At the r2SCAN level, RbNa2BO3 [Pmmn, no. 59] shows a formation energy of -2.08 eV/atom.
According to r2SCAN, NaRuSn4 [I4/mcm, no. 140] has a crystal density of 7.24 g/cm3, an E_coh of 3.51 eV/atom and a density of states at the Fermi level of 0.37 per eV per atom.
According to r2SCAN, Mn2Co2Zn [P4/m, no. 83] has a crystal density of 7.91 g/cm3, an E_coh of 3.57 eV/atom and a density of states at the Fermi level of 0.57 per eV per atom.
According to r2SCAN+rVV10, PbSn2BrF5 [Cm, no. 8] has a calculated band gap of 3.15 eV.
According to HSE06, a neutral arsenic monovacancy (VAs) (site 1 of 6) in Al12As9SbP2 [Pm, no. 6] (calculated in a cell of 24 atoms) has a calculated HOMO-LUMO gap of 0.000 eV.
At the r2SCAN level, Sc2RuAu [Fm-3m, no. 225] shows a formation energy of -0.71 eV/atom.
At the PBEsol level, TiMo2 [P-3m1, no. 164] shows a directionally averaged resistivity–mean free path product of 6.648 10⁻¹⁶ Ω m², a ρ_0λ within the basal plane of 6.628 10⁻¹⁶ Ω m², a ρ_0λ along c of 6.687 10⁻¹⁶ Ω m², a Poisson's ratio ν_H in the Hill approximation of 0.349, a polycrystalline longitudinal sound velocity of 6.006 km/s and a polycrystalline transverse sound velocity of 2.894 km/s.
According to r2SCAN, Pt2MnGa [I4/mmm] has a crystal density of 14.60 g/cm3, an E_compound − E_competing phases of 31 meV/atom, an E_coh of 5.06 eV/atom and a density of states at the Fermi level of 0.28 per eV per atom.
At the r2SCAN level, Tl3MnFeTe4 [P1, no. 1] shows a formation energy of -0.33 eV/atom.
At the LDA level, YAlN2 [P3m1, no. 156] (ε_biax = +2% in the (0001) plane, all other strains zero) shows a calculated smallest valence-to-conduction band gap at the same k-point of 2.230 eV.
At the PET-OMAD-S (machine-learned potential) level, zinc telluride (under 2 GPa pressure) shows a bulk modulus B_0 of 58 GPa. As measured, ZnTe (F-43m) at ambient pressure has a bulk modulus of 51 GPa.
According to r2SCAN+U, sodium hexachlorotitanate [P-31c, no. 163] has a formation energy of -1.88 eV/atom.
At the r2SCAN+U level, Ba2Fe4Cr2O11 [R-3c] shows a volume of 14.1 Å3/atom.
At the PBE level, rock-salt sodium hydride (under 12 GPa pressure) shows a bulk modulus B_0 of 63 GPa. In the lab, NaH (NaCl, Fm-3m) at ambient pressure shows a bulk modulus of 19 GPa.
At the HSE06 level, HgAsO3 [P-31m, no. 162] shows a calculated direct gap E_g^dir of 2.92 eV, a crystal density of 6.86 g/cm3 and an E_compound − E_competing phases of -35 meV/atom.
At the r2SCAN level, LaOS [Cmce, no. 64] shows a crystal density of 5.29 g/cm3, an E_compound − E_competing phases of -2 meV/atom and an E_coh of 6.14 eV/atom.
According to PBEsol, AlB2-type NbB2 [P6/mmm] has a lowest optical-branch frequency at the BZ center (negative for an imaginary mode) of 433.3 1/cm, a phonon contribution to the basal-plane electrical resistivity at room temperature of 8.634 micro-ohm cm, a phonon-induced electrical resistivity in the c direction at room temperature of 8.391 micro-ohm cm, an electron-phonon coupling constant λ of 0.686 and a conduction-electron mean free path at room temperature of 7.689 nm. Measurements on it find a resistivity of 12 μΩ cm (293 K), a resistivity of 32 μΩ cm (300 K) and an electron–phonon coupling constant of 0.36 (polycrystal, by McMillan's formula, McMillan formula from calorimetric Tc and Debye temperature).
According to r2SCAN, La2Mg [P-62m] has a formation energy of -0.04 eV/atom.
According to LAK, FeB-type titanium monosilicide [Pnma, no. 62] (+1.6% [010] uniaxial strain) has a calculated band gap of 0.00 eV. In experiments on unstrained TiSi (Pnma), the band gap is 0 eV (metallic, no gap).
According to LDA+SOC, rock-salt germanium monotelluride (remark: doubtful: the gap is so narrow that the bands may be crossed or inverted) has a calculated smallest valence-to-conduction band gap at the same k-point of 0.031 eV.
At the PBEsol level, NbNi2Al [Fm-3m, no. 225] (remark: without LO-TO splitting) shows a top zone-centre optical mode of 305 1/cm.
At the vdW-DF-cx level, Pb2Ta3S6 [P-3m1, no. 164] shows a crystal density of 8.36 g/cm3, an E_compound − E_competing phases of 62 meV/atom and a density of states at the Fermi level of 0.45 per eV per atom.
According to r2SCAN, YCuO3 [Pnma, no. 62] has a crystal density of 5.92 g/cm3 and an E_coh of 5.58 eV/atom.
At the PBEsol level, phosphorus substituting for carbon (PC) (site 2 of 3) in moissanite-6H (silicon carbide) (1/24 substitution) (remark: doubtful: it includes the strain energy of another functional's geometry) shows a substitution energy of 2.43 eV.
At the PET-OMat-S (machine-learned potential) level, In2GeCl3I3 [R3m, no. 160] shows a volume of 37.5 Å3/atom.
According to PBEsol+SOC, titanium trialuminide [P4/mmm, no. 123] has a DOS near E_F (about ±0.2 eV) of 0.770 states/eV per atom.
At the PBEsol+DMFT at 600 K with a fixed double counting level, MgNi3 [Pm-3m, no. 221] (double counting: fixed, kelvin: 600) shows a DMFT magnetic-ion character of the band-edge states (lesser of the two edge values, 0 if there is no gap or a broad band defines it) of 0.0 %.
According to r2SCAN+U+rVV10, Tl2MnVBr6 [P2_1/c, no. 14] has a formation energy of -1.10 eV/atom.
According to r2SCAN, ZnNi(CN)2 [P-4m2, no. 115] has a crystal density of 4.03 g/cm3, an E_compound − E_competing phases of 356 meV/atom, an E_coh of 4.91 eV/atom and a density of states at the Fermi level of 0.11 per eV per atom.
According to PBEsol, TiCd [P4/nmm, no. 129] (ε_biax = +1% in the (001) plane) has a lattice parameter along the a axis of 2.892 Å, a lattice parameter c of 8.778 Å, a crystal density of 7.249 g/cm3, a mean nearest-neighbour (NN) spacing of 2.853 Å, a shortest Cd–neighbor distance in the first coordination shell of 2.892 Å and a d_max from Cd to its first coordination shell of 3.099 Å. In the lab, unstrained TiCd (B11, P4/nmm) shows a = 2.904, c = 8.954 Å.
According to PBEsol, TaMo2 [I4/mmm] (on the lattice of WMo2) has a mean nearest-neighbour (NN) spacing of 2.699 Å and an average distance from the Ta site to its 8 nearest neighbors of 2.738 Å.
At the r2SCAN with independent particles and HSE06's gap, at 589 nm level, Sn2OF2 [C2/m, no. 12] shows an optical birefringence at λ = 589 nm (provided ħω is below the direct bandgap) of 0.211 and a n at 589 nm (for ħω < direct E_g) of 2.15.